With r2SCAN meta-GGA, we obtain for SrB2S4 (space group R-3) a bulk modulus of 29 GPa. With r2SCAN meta-GGA, we obtain for hexagonal Zr2PdGa3 (space group #194) a bulk modulus of 135 GPa. With r2SCAN meta-GGA, we obtain for orthorhombic NbRhSi (space group #62) a bulk modulus of 239 GPa. With r2SCAN+rVV10, we obtain for trigonal Ba3P2S8 (space group #164) a bulk modulus of 40 GPa. Calculations on orthorhombic Ti2Nb3B6 (space group #65) with r2SCAN meta-GGA yield a bulk modulus of 259 GPa. Calculations on orthorhombic Ba4YMo3O12 (space group #71) with r2SCAN+U yield a bulk modulus of 157 GPa. With r2SCAN meta-GGA, we obtain for TiNiSi-type YPdAl a bulk modulus of 103 GPa. Calculations on Pb4C3Ge (space group I-42m) with GGA-PBEsol yield a bulk modulus of 74 GPa. Calculations on TbVO4 (space group I41/amd) with vdW-DF-cx yield a bulk modulus of 138 GPa. In the lab, TbVO4 (I41/amd) shows a bulk modulus of 122 GPa (zircon, powder, 300 K, high-pressure synchrotron XRD). With r2SCAN+U, we obtain for NiNb2O6 (space group Pbcn) a bulk modulus of 166 GPa. Calculations on tetragonal Cu2FeGeS4 (space group #82) with r2SCAN meta-GGA yield a bulk modulus of 81 GPa. Calculations on orthorhombic TiCu4Al (space group #65) with r2SCAN meta-GGA yield a bulk modulus of 155 GPa. With PET-OMAD-S (machine-learned potential), we obtain for CuBS2 (space group I-42d) a bulk modulus of 122 GPa. Calculations on K2GeF6 (space group P63mc) with r2SCAN meta-GGA yield a bulk modulus of 29 GPa. Calculations on triclinic C12H32O22Yb2 (space group #2) with r2SCAN+rVV10 yield a bulk modulus of 24 GPa. Calculations on C15 HfCo2 with r2SCAN meta-GGA yield a bulk modulus of 184 GPa. When HfCo2 (Fd-3m) is measured, the bulk modulus is 167 GPa.